First-principles data

Compound, Symmetry, observed, Functional, Result
L21 Mn2VGa, -, "ordered moment 1.28 μB (for Mn, with roughly 8% anti-site disorder, at 6 K, by neutron diffraction), ordered moment 0.7 μB (for V, with roughly 8% anti-site disorder, at 6 K, by neutron diffraction)", r²SCAN+D3, site-resolved spin magnetic moment of Mn 3.31 Bohr magnetons; site-resolved spin magnetic moment of V 1.95 Bohr magnetons
Heusler-type trimanganese silicide, -, "ordered moment 1.7 μB (DO3, for Mn, B site, neutron diffraction)", PBEsol, site-resolved spin magnetic moment of Mn 1.94 Bohr magnetons
manganese distannide, "I4/mcm, No. 140", "ordered moment 2.36 μB (CuAl2 (C16) type, for Mn, 77 K, neutron diffraction)", revPBE, site-resolved spin magnetic moment of Mn 2.88 Bohr magnetons